First-principles data

TaIr2AlSb2 (I-42d)
functional: r²SCAN+rVV10
bulk elastic modulus: 178 GPa

BaSe₄SiSr (P2₁/m)
functional: r²SCAN+rVV10
bulk elastic modulus: 35 GPa

Au₄Ga₂Zr₃ (C2/m)
functional: r²SCAN
bulk elastic modulus: 141 GPa

Ti3GaC2 (P63/mmc)
functional: r²SCAN
bulk elastic modulus: 173 GPa

CsKSSe (P3m1)
functional: PBEsol
bulk elastic modulus: 16 GPa

C₆H₄FeN₃O₄S (P1̄)
functional: r²SCAN+rVV10
bulk elastic modulus: 12 GPa

BrC₈Sc₆Ta₃ (P3̄m1)
functional: r²SCAN
bulk elastic modulus: 165 GPa

Cu₂La₄Ni₅ (P2/m)
functional: r²SCAN
bulk elastic modulus: 71 GPa

C14H15O22S4Sc3 (P-1)
functional: r²SCAN+rVV10
bulk elastic modulus: 31 GPa

AlB₄Cr₃ (Pmmm)
functional: r²SCAN
bulk elastic modulus: 223 GPa

CuHfP₂ (P4/nmm)
functional: WC
bulk elastic modulus: 153 GPa

Mn4GaAl3 (Pmmm)
functional: r²SCAN
bulk elastic modulus: 98 GPa

MgNi2Pd2Ag4 (Immm)
functional: SevenNet-l3i5 (machine-learned potential)
bulk elastic modulus: 120 GPa

Ag₄As (I4/m)
functional: r²SCAN
bulk elastic modulus: 97 GPa

Be4Si2O7(OH)2 (Cmc21)
functional: AM05
bulk elastic modulus: 66 GPa
experiment: bulk modulus = 70 GPa (bertrandite, single crystal, isothermal, static compression)

CaMgTe₂ (P3m1)
functional: r²SCAN+rVV10
bulk elastic modulus: 35 GPa

GaMnNi₆ (P4/mmm)
functional: r²SCAN
bulk elastic modulus: 193 GPa

FeNiSi (Pnma)
functional: r²SCAN
bulk elastic modulus: 173 GPa

Sn6Te3SeS2 (C2/m)
functional: r²SCAN+rVV10
bulk elastic modulus: 51 GPa

HfN₄Ti₃ (Pmmm)
functional: PET-OMAD-S (machine-learned potential)
bulk elastic modulus: 247 GPa

AsGa
functional: LDA
bulk elastic modulus: 74 GPa
experiment: bulk modulus = 76.9 GPa (extrapolated to 0 K)

Fe₂Ge₄Zr₃ (C2/m)
functional: r²SCAN
bulk elastic modulus: 131 GPa

GeHfO₄ (Cmmm)
functional: PET-OMAD-S (machine-learned potential)
bulk elastic modulus: 221 GPa
experiment: GeHfO4 (I41/a): bulk modulus = 242 GPa (high-pressure angle-dispersive powder X-ray diffraction)

Co₂NiSn (P4/mmm)
functional: SevenNet-l3i5 (machine-learned potential)
bulk elastic modulus: 161 GPa

Al₄NiPtRu₂ (P4mm), at the lattice parameters of Ru₂CoNiAl₄
functional: PBEsol
bulk elastic modulus: 255 GPa

Ba2Cu2SeSF2 (P4mm)
functional: r²SCAN
bulk elastic modulus: 63 GPa

CaCdNi₂ (R3̄m)
functional: MACE-MPA-0 (machine-learned potential)
bulk elastic modulus: 51 GPa

IrNiO₄ (P2/c)
functional: r²SCAN+U
bulk elastic modulus: 170 GPa

BaGe₂SrZn₂ (P3̄m1)
functional: r²SCAN
bulk elastic modulus: 49 GPa

Pr2SnS5 (Pbam)
functional: r²SCAN
bulk elastic modulus: 74 GPa

CoIn₆Ir (Cmmm)
functional: r²SCAN
bulk elastic modulus: 89 GPa

Cd₂MgS₅Zn₂ (Imm2)
functional: PET-OMat-S (machine-learned potential)
bulk elastic modulus: 59 GPa